Calculated properties

## La2MnZnAs2S2 [P-4m2]
LDA results
magnetic moment: 0.00 μB/atom

## Ba₂CdPuO₆ [No. 14]
r²SCAN results
electron mass (at 14° from the normal to the ab plane): 28 m_e
electron mass (along b): 46 m_e
electron mass (at 14° from a): 47 m_e

## WC-type ZrTe
r²SCAN+rVV10 results
volume: 24.0 Å³/atom
experimental value: volume 23.68 Å³/atom (diffraction)

## Ba₂PdO₃ [No. 71]
r²SCAN shifted to the HSE06 gap results
theoretical onset above band gap: 1.48 eV
onset of direct absorption at 10 per μm: 3.49 eV
direct absorption at 589 nm: 0.00 per μm
efficiency of an ideal solar cell 0.5 μm thick by direct absorption: 2.7 %